Calculated properties

compound & symmetry & case & theory & remark & result & expt. \\
\hline
YRuSi & P4/nmm & - & LDA & - & lowest ω_opt(Γ) (< 0 if imaginary) 130.7 cm⁻¹ & - \\
BiTeI & P3m1, no. 156 & r2SCAN+rVV10 optimized structure & r2SCAN+rVV10 with independent particles and G0W0's gap & at long wavelengths & n 3.29; linear birefringence 0.208 & - \\
Al8Ga8SbAs8P7 & P1, no. 1 & - & r2SCANh & - & net spin moment 0.0 μB/atom & - \\
AmNa3F8 & I4/mmm, no. 139 & - & r²SCAN & - & mh* (ab plane) 3.3 mₑ & - \\
rock-salt InN & Fm-3m, no. 225 & Nb_In, sublattice concentration 1/16 & HSE & - & calculated widest DOS gap near the Fermi level EF 0.927 eV; calculated energy of the lowest unoccupied state relative to the highest occupied state 0.000 eV & undoped InN (P63mc): band gap = 0.7 eV (photoluminescence) \\
Ga2InAg6 & P-1, no. 2 & - & r²SCAN & - & hyperbolic bandwidth 0.00 eV; mean imaginary dielectric constant ε₂ due to interband transitions at wavelengths of 800 to 2500 nm 55 & - \\
Pd2Li3H4 & I4/mmm, no. 139 & - & r²SCAN & - & bulk elastic modulus 79 GPa & - \\
Sm5O10Se2Cl3 & C2/m, no. 12 & - & HSE & 4f levels left out & calculated bandgap energy 5.3 eV & - \\
GaCu3Mn6 & C2, no. 5 & - & r²SCAN & - & density ρ 7.11 g/cm^3; energy above the lowest-energy combination of other phases 76 meV/atom; cohesion energy 3.46 eV per atom; electronic DOS g(EF) 0.53 per eV per atom & - \\
GaCuZr4C2 & P-6m2, no. 187 & - & HSE & - & calculated bandgap energy 0.0 eV & - \\
HfLa2O5 & Pnma, no. 62 & at a temperature of 300 K & r²SCAN & - & cutoff frequency for 50% of the phonon heat transport in 100 nm grains 77 cm⁻¹; cutoff frequency for 90% of the phonon heat transport in 100 nm grains 401 cm⁻¹ & - \\
SnAgTb & P63mc, no. 186 & - & r²SCAN & - & CIELAB lightness L* 79; CIELAB a* (+ red, − green) 0.00; b* 8; CIELAB chroma C* 8 & - \\
Cs4GeP4S12 & C2/c, no. 15 & - & r2SCAN+rVV10 & - & ∂Eg/∂p -132 meV/GPa; calculated dE_g/d ln V 1.66 eV; calculated rate of change of the minimum vertical gap with the natural logarithm of volume 1.83 eV; bulk modulus −V(∂P/∂V) 12.6 GPa & - \\
AlBa3Sb3 & Cmce, no. 64 & (001)-oriented surface & the study of adsorption in HSE06+D4 (starting from r2SCAN+rVV10's structures) & - & ΔE_ads of O (HSE06-D4) 0.07 eV; ΔE_ads of S (HSE06-D4) -1.18 eV; difference in adsorption energies ΔE_ads(O) − ΔE_ads(S) from D4-corrected HSE06 1.251 eV & - \\
CdRb2F4 & I4/mmm, no. 139 & - & AFQMC on cohesion (with the RPA's size correction) & - & E_coh (AFQMC) 3.61 eV per atom; correlation share of E_coh 29.9 % & - \\
AsPO5 & P212121, no. 19 & neutral V_P, P-rich & r²SCAN & - & unrelaxed E_form 15.28 eV; total moment difference (final − initial) 1 μ_B & - \\
ScHf5 & P-62m & - & r²SCAN & - & formation energy per atom 0.0 eV per atom & - \\
BaZrN2 & P4/nmm & - & r²SCAN & - & elastic tensor component C33 138.2 GPa; elastic tensor component C44 36.14 GPa; Poisson's ratio from the Hill-averaged bulk and shear moduli 0.327; longitudinal acoustic velocity (polycrystalline average) 5.313 km s⁻¹; polycrystalline shear wave velocity 2.693 km s⁻¹; Debye temperature from elastic wave velocities 341.2 K & - \\
InKBr3 & P-3, no. 147 & - & HSE & - & high-frequency dielectric constant ε∞ 3.37; n 1.84; linear birefringence 0.082; electronic zero-frequency reflectivity R(0) 0.087; electronic polarizability 17.6 Å³ per formula unit & - \\
Pd(111) on CdF2(111) (fluorite structure) & - & - & r2SCAN+rVV10 & this method failed a lab check: a work of adhesion's change between two substrates & ideal work of separation 0.820 J/m^2; work of adhesion (lesser of the work of separation and twice the metal surface energy) 0.817 J/m^2; Young's contact angle 125 deg & - \\
MgSr2Ba5 & Pmc21, no. 26 & - & r²SCAN & - & mean net atomic charge of Ba from Bader analysis 0.27 e; mean net atomic charge of Sr from Bader analysis 0.18 e; mean net atomic charge of Mg from Bader analysis -1.64 e & - \\
InSc2Y3N6 & Cmmm, no. 65 & - & B3PW91 & - & calculated direct band gap 1.980 eV & - \\
LiTi3O6 & C2/c & (111) surface & r²SCAN & - & surface energy per unit area 0.8 J/m^2 & - \\
Ga2AgMg2 & C2/m, no. 12 & - & r²SCAN & - & calculated bandgap energy 0.0 eV & - \\